Computed values

compound & symmetry & system & method & remark & result & experimental value \\
\hline
WPtGe$_2$ & No. 225 & - & PET-MAD-S 1.6 (machine-learned potential) & - & v$_L$ (polycrystal) 4.570 km/s; polycrystalline transverse sound velocity 2.206 km/s; θ$_D$ from the mean sound velocity 299.1 K & - \\
4H-SnS$_2$ & - & 2D sheet, 4-layer slab & PBEsol+D3 & - & energy of cleavage 0.43 J/m^2 & - \\
SnO2 & P6222 & - & WC & - & V/N 22.6 A^3/atom & SnO2 (P42/mnm): volume 11.91 Å³/atom (diffraction) \\
ZrAsBr & - & 2D sheet, bilayer, 180° twist, As on top of As & LDA & - & interlayer binding energy of the bilayer 0.152 J/m^2 & - \\
Rb$_2$NaCrCl$_6$ & No. 225 & - & r2SCAN+U+rVV10 & - & V/N 25.4 A^3/atom & - \\
Sm$_2$SCl$_4$ & No. 15 & - & PBE & - & crystallographic density D$_x$ 4.53 g/cm3; E$_{compound}$ − E$_{competing}$ phases 14 meV per atom & - \\
K$_3$VO$_4$ & No. 11 & - & G0W0 with the Bethe-Salpeter equation (from r2SCAN) & - & calculated E$_g$^opt (G0W0+BSE) 3.93 eV; lowest direct excitonic transition energy from G₀W₀ and the Bethe–Salpeter equation 3.98 eV; calculated E$_b$ of the optical-gap exciton 2.88 eV & - \\
LiPbF$_3$ & No. 161 & - & r²SCAN & - & V/N 12.3 A^3/atom & - \\
GeSiO4 & P21 & at 2 GPa & r²SCAN & doubtful & reciprocal of the direction-averaged inverse hole effective mass 3.360 m_0 & - \\
KTlI$_2$ & No. 141 & - & r²SCAN & - & total magnetic moment per atom 0.00 μB/atom & - \\
Cs2YCuBr6 & Fm-3m & - & r²SCAN & - & static k value 19.3 & - \\
RbBO$_2$ & No. 227 & - & r²SCAN & - & optical dielectric constant 3.19; frequency of the lowest-lying optical mode 172 cm-1; maximum phonon frequency ω$_{max}$ at Γ (with NAC) 994 cm-1; width of the negative-permittivity region between 770 and 1250 cm⁻¹ 122 cm-1 & - \\
ordered Hg$_{0.5}$Zn$_{0.5}$S & No. 186 & - & PBEsol & - & calculated E$_g$^dir 0.383 eV & - \\
CuMnCl4 & P21/c & - & r2SCAN+rVV10 & - & lowest energy among non-FM spin configurations, referenced to FM -57 meV per magnetic atom & - \\
brezinaite (Cr$_3$S$_4$) & No. 12 & - & r²SCAN & - & V/N 17.3 A^3/atom & volume 15.71 Å³/atom (diffraction) \\
In3P2As & I-4m2 & - & HSE06@PBE & - & calculated energy gap 0.93 eV & - \\